r²SCAN+rVV10 gives F-43m InP (110) covered by Im-3m K (110) (remark: this method failed a lab check: work of separation) an ideal work of separation (W_sep) of 0.833 J/m2. r²SCAN+rVV10 predicts that BaPdSb [P-6m2] has a barium 5d density of states at the Fermi energy per eV per barium atom of 0.32, a palladium 4d density of states at the Fermi energy per eV per palladium atom of 0.43, an antimony 5s density of states at the Fermi energy per eV per antimony atom of 0.021 and an antimony 5p density of states at the Fermi energy per eV per antimony atom of 0.80. r²SCAN predicts that ScTiAu6 [Pmm2] has a ρλ product along the least favorable axis of 31.2 ×10⁻¹⁶ Ω m² and a current spin polarisation P of -19 %. r²SCAN+rVV10 predicts that Nb3Se2 [I4/mmm] has a layer strain upon isolation from the bulk of 0.0 %, a centre-to-centre layer separation in the crystal of 8.46 Å and a closest interlayer contact distance of 3.77 Å. r²SCAN gives BiPtSe [P213] an elastic constant C11 of 157 GPa, an elastic constant C12 of 72.5 GPa and an elastic constant C44 of 31.7 GPa. r²SCAN + spin-orbit coupling gives C10H14S2 [C2/c] a hole-band spin splitting of 0.00 meV, a valence-band spin-splitting coefficient α of 0.00 eV Å, a magnitude of the conduction-band spin splitting of 0.00 meV and a spin-splitting strength α in the conduction band of 0.00 eV Å. r²SCAN+rVV10 gives C8H12MnN10O2 [Cc] a per-atom electron population of the occupied N(2p) states of 3.1, a centre of gravity of the occupied N 2p states with respect to the top of the valence band of -5.33 eV, a per-atom electron population of the occupied H(1s) states of 0.6 and a centre of gravity of the occupied H 1s states with respect to the top of the valence band of -6.14 eV. r²SCAN+rVV10 with HSE06 band edges predicts that R-3m Bi2Se3(0001) on I41/amd CaCrO4(101), fit 2 has a ΔE_v (film relative to the substrate) of 1.01 eV and a ΔE_c (film relative to the substrate) of -2.33 eV. r²SCAN gives Rb2AgPdF6 [Fm-3m] a magnetic moment of 0.10 μB per atom. r²SCAN predicts that Rh4PtZn2Sn [P4/mmm] has a ratio of absorption cross-section to particle volume for a small sphere suspended in water at wavelengths of 400 to 700 nm of 14 μm²/μm³ and a ratio of absorption cross-section to particle volume for a small sphere suspended in water at wavelengths of 700 to 1350 nm of 3.6 μm²/μm³. r²SCAN gives CuIn3P2Se2 [P-4m2] (remark: without LO-TO splitting) a maximum zone-center phonon frequency (no LO-TO splitting) of 329 cm^-1. vdW-DF-cx gives half-Heusler DyNiSb a mean atomic volume of 20.5 Å3/atom. As measured, it has a volume of 20.92 Å³/atom (diffraction).